Simulation summary

C14H12N2NiO2 (P2_1/c) by r2SCAN+rVV10 => hole effective mass along the b axis 25 mₑ, out-of-plane hole effective mass (⊥ ab) 36 mₑ
C14H15N5S (P-1) by r2SCAN+rVV10 => C 2p electron count per atom (filled states) 2.8, C 2p-band center vs. VBM (occupied states) -5.53 eV, H 1s electron count per atom (filled states) 0.7, H 1s-band center vs. VBM (occupied states) -5.88 eV, N 2p electron count per atom (filled states) 3.2, N 2p-band center vs. VBM (occupied states) -4.79 eV
PF3 (Pa-3) by HSE06+D3 => net magnetic moment μ 0.00 μ_B/atom
BiSbSe3 (Pnma), for T = 300 K by r2SCAN+rVV10 => Λ_median of heat-carrying phonons 20 nm, median velocity of the phonons responsible for heat conduction 1.4 km/s, median lifetime of heat-carrying phonons 13 ps
Ge (P43212), +0.5% biaxial strain in the (001) plane by HSE => calculated band-gap energy 0.97 eV
UO(P2O7) (C2/m) by r2SCAN+rVV10 => U 6d electron count per atom (filled states) 1.6, U 6d-band center vs. VBM (occupied states) -4.29 eV, U 5f electron count per atom (filled states) 2.4, U 5f-band center vs. VBM (occupied states) -2.66 eV, P 3p electron count per atom (filled states) 1.1, P 3p-band center vs. VBM (occupied states) -5.61 eV
Al4CO4 (Cmc2_1), vanadium on the aluminum site, Wyckoff site 4a, (x, y, z) = (0, 0.4, 0.08), atomic chemical potentials minimizing the defect formation energy by r2SCAN with HSE06 band edges => defect formation energy at the valence band maximum (q = 0) 3.13 eV, defect formation energy at the valence band maximum (q = -1) 8.21 eV
cubic perovskite SrFeO3 (Pm-3m), -1% biaxial strain in the (001) plane by GGA-PBEsol => D(E) averaged from about 0.2 eV below to about 0.2 eV above E_F 0.226 states/eV per atom, spin polarisation in the vicinity of the Fermi level -31.23 %, highest spin magnetic moment among all atomic sites 2.764 μB, strain energy per atom 2.641 meV atom⁻¹, average in-plane stress (σ_xx + σ_yy)/2 (tensile > 0) -3.559 GPa [observed: unstrained SrFeO3 (cubic perovskite, Pm-3m): ordered moment = 2.7 μB (for Fe, 77 K, stoichiometric, helical order)]
CaLaTe2 (calcium lanthanum telluride) (P4/mmm) by r2SCAN+rVV10 => second-order elastic constant C11 88.0 GPa, second-order elastic constant C12 55.0 GPa, second-order elastic constant C13 13.0 GPa, second-order elastic constant C33 125 GPa, second-order elastic constant C44 16.4 GPa, second-order elastic constant C66 59.4 GPa
Cs2TlPb2F7 (cesium thallium lead fluoride) (C2/m) by r²SCAN => first-neighbor distance r(Pb–F) 2.32 Å, first-neighbor distance r(Cs–F) 2.87 Å, first-neighbor distance r(Tl–F) 2.93 Å
Ba3Cu2Sc2O5S2 (I4/mmm) by r²SCAN => K/G 1.87, longitudinal wave velocity 5.39 km/s, shear-wave speed c_s 3.01 km/s, average elastic wave velocity v_m 3.35 km/s, θ_Debye 391 K, κ_min 0.97 W m⁻¹ K⁻¹
Hf4AgIn intermetallic (Cmmm) by r²SCAN => density of states at the Fermi energy 0.68 per eV per atom
Sb2SiTe4 (R3m) by HSE => calculated direct band gap 0.33 eV, calculated band gap in the presence of spin-orbit coupling 0.00 eV
K3YAc2S6 (C2/m) by r2SCAN+rVV10 => mean Bader basin volume V_Bader of K 21.6 Å³, mean Bader basin volume V_Bader of Y 15.0 Å³, mean Bader basin volume V_Bader of Ac 24.9 Å³, mean Bader basin volume V_Bader of S 36.4 Å³
bixbyite In2O3 (Ia-3), fluorine on the oxygen site adjacent to a vacant oxygen site by HSE (remark: shallow levels aren't counted) => highest stable charge state 3 e, lowest stable net charge 1 e
La2IrPt3Ga4 intermetallic (P-4m2) by r²SCAN => Pt 5d electron count per atom (filled states) 8.9, Pt 5d-band center vs. E_F (occupied states) -3.70 eV, Ga 4s electron count per atom (filled states) 1.2, Ga 4s-band center vs. E_F (occupied states) -6.88 eV, Ga 4p electron count per atom (filled states) 2.1, Ga 4p-band center vs. E_F (occupied states) -3.32 eV
Sn6CGe5 (P1), phosphorus on the germanium site (site 5 of 5), 1/10 substitution by AM05 => D(E) averaged from about 0.4 eV below to about 0.4 eV above E_F 0.226 states/eV per atom
EuLu2Te4 (P2/m) by r2SCAN+rVV10 => Eu 5d PDOS at E_F (states/eV/Eu atom) 0.007, Eu 4f PDOS at E_F (states/eV/Eu atom) 0.81, Lu 5d PDOS at E_F (states/eV/Lu atom) 0.007, Lu 4f PDOS at E_F (states/eV/Lu atom) 0.00, Te 5s PDOS at E_F (states/eV/Te atom) 0.00, Te 5p PDOS at E_F (states/eV/Te atom) 0.006
Na8SnSb4 (sodium tin antimonide) (Fd-3m), recoil-free γ-ray resonance absorption by tin-119 by r2SCAN+rVV10 => Sn Mössbauer shift δ (w.r.t. CaSnO3 or SnO2) 1.77 mm/s, quadrupole splitting ΔE_Q of Sn 0.00 mm/s
MoON (Pc) by r²SCAN => E_form -1.00 eV atom⁻¹
Ta2Pd (P4/nmm) by r²SCAN => N(E_F) including spin-orbit coupling 0.82 per eV per atom
Ga2TeSe2 (I4_1md), CB electrons by HSE06 with spin–orbit coupling => Seebeck coefficient at 900 K and a carrier concentration of 1e+18 cm⁻³ -662 uV/K, Seebeck coefficient at 900 K and a carrier concentration of 1e+19 cm⁻³ -464 uV/K, Seebeck coefficient at 900 K and a carrier concentration of 1e+20 cm⁻³ -271 uV/K, Seebeck coefficient at 900 K and a carrier concentration of 1e+21 cm⁻³ -104 uV/K
BaMnP2O7 (P-1) by r2SCAN+U => elastic shear modulus 27.5 GPa, modulus of elasticity in tension 71.6 GPa, Poisson's ratio σ 0.30, calculated density 4.16 g/cc, bulk modulus of elasticity 52.4 GPa, universal anisotropy index A^U 1.9
MgAl2Se4 (magnesium aluminum selenide) (P-42m) by HSE => unit cell dimension a 5.455 Å, lattice parameter c 5.947 Å, calculated density 3.699 g/cc, average distance from each atom to its closest neighbor 2.431 Å, mean bond length at the Al site for 4-fold coordination 2.408 Å
Ag2S (silver sulfide) (Cmcm) by PBEsol, with HSE06's band energies => relative contribution of acoustic phonons to the resistivity for conduction electrons, to the nearest 5 per cent 0.00 %, electron momentum relaxation time 34 fs, best-axis electron mobility from a full-matrix-element calculation 130 cm² V⁻¹ s⁻¹, absolute value of the Seebeck coefficient S at n = 10¹⁸ cm⁻³ (n-type, same model) 410 uV/K, electron density-of-states effective mass (HSE06) 0.72 mₑ, weighted electron mobility μ(m*_DOS/m_e)^(3/2) 66 cm² V⁻¹ s⁻¹
In2Si (I4/mcm) by optB88-vdW (remark: doubtful: it includes the strain energy of another functional's geometry) => E_form 0.27 eV atom⁻¹
La2CoIr3Si4 (P-4m2) by r²SCAN => Ir 5d electron count per atom (filled states) 8.0, Ir 5d-band center vs. E_F (occupied states) -3.67 eV, Si 3p electron count per atom (filled states) 2.8, Si 3p-band center vs. E_F (occupied states) -4.02 eV
BaCr2O4 (barium chromium oxide) (Pmmn) by r²SCAN => V/N 13.4 Å³ per atom [observed: volume = 13.37 Å³/atom (diffraction)]
Cu2MnCr3S8 (copper manganese chromium sulfide) (Pmna) by r²SCAN => K_0 96 GPa
Nb4P2BN (P-6m2), (2,2) superlattice by GGA-PBEsol => calculated density 7.070 g/cc, average distance from each atom to its closest neighbor 2.306 Å, unit cell dimension a 3.288 Å, lattice parameter c 23.00 Å, mean bond length at the N site for 6-fold coordination 2.190 Å, mean bond length at the B site for 6-fold coordination 2.264 Å
Tl2CdGeTe4 (I-42m) by r2SCAN+rVV10 (remark: without LO-TO splitting) => maximum zone-center phonon frequency (no LO-TO splitting) 220 cm⁻¹
ordered Ge0.625Si0.375 (R3m), under uniaxial strain of +2.4% in the [11-20] direction, other dimensions fixed by GGA-PBEsol (remark: without LO-TO splitting) => maximum zone-center phonon frequency (no LO-TO splitting) 395 cm⁻¹